First-principles data

[r2SCAN+rVV10] Sn2As2Te5 (P-3m1): nearest neighbours (As–Te) = 2.86 Å, nearest neighbours (Sn–Te) = 3.10 Å
[r2SCAN+rVV10] MgBeSe2 (Pmn21): volume = 18.9 Å³ per atom
[r2SCAN+rVV10] NpSe3 (P21/m): elastic constant (C11) = 80.0 GPa, elastic constant (C12) = 17.4 GPa, elastic constant (C13) = 13.4 GPa, elastic constant (C22) = 84.2 GPa, elastic constant (C23) = 21.7 GPa, elastic constant (C33) = 37.6 GPa
[DFT (r2SCAN)] Sr2Y2Se5 (P21/m): magnetic moment = 0.00 μB per atom
[DFT (r2SCAN)] Gd2AuAl6Si4 (R-3m): field gradient's asymmetry (Gd) = 0.00
[LAK] hcp Cd (P63/mmc): isotropic shear modulus = 15.2 GPa, isotropic Young's modulus = 38.2 GPa, elastic constant C12 = 31.7 GPa; vs measured: shear modulus = 24 GPa (polycrystal, 298 K), Young's modulus = 50 GPa (hcp), C12 = 39.5 GPa (single crystal, 300 K)
[DFT (r2SCAN)] Nb5B2P (I4/mcm): shear modulus = 167 GPa, Young's modulus = 407 GPa, Poisson ratio = 0.22, density = 7.74 g/cm³, hydrostatic bulk modulus = 239 GPa, universal anisotropy index = 0.04
[r2SCAN+rVV10] K3VS4 (Pnma): electron density of states mass = 3.1 m_e, effective density of conduction states at 300 K = 1.4e+20 per cm³, distance to the next conduction band = 0.00 eV, hole mass = 2.3 m_e, hole density of states mass = 2.1 m_e, effective density of valence states at 300 K = 7.7e+19 per cm³
[DFT (r2SCAN)] Ba3CaNb2O9 (P-3m1), (0001) surface, ending in half a plane of Ca over Ba: surface energy = 1.17 J/m²
[DFT (r2SCAN)] SrLa2Sn2 (P4/mbm): plasma frequency = 1.76 eV, rms Fermi velocity = 3.06 ×10⁵ m/s, resistivity times mean free path = 49.5 ×10⁻¹⁶ Ω m², lowest plasma frequency = 1.63 eV, highest plasma frequency = 1.82 eV, resistivity times mean free path along best axis = 47.7 ×10⁻¹⁶ Ω m²
[RPBE] Mg6Pt5Cu (0 0 1) surface (P2/m) (remark: on (001), with the saddle 0.09 eV below the gas): barrier to splitting gaseous H2O in RPBE = 0.00 eV
[DFT (r2SCAN)] CsMgAlH6 (Imma): field gradient Vzz (Cs) = 0.96 ×10²¹ V/m², field gradient's asymmetry (Cs) = 0.20, quadrupole coupling size (Cs) = 0.079 MHz, highest NQR line (Cs) = 0.017 MHz, field gradient Vzz (Mg) = -1.31 ×10²¹ V/m², field gradient's asymmetry (Mg) = 0.10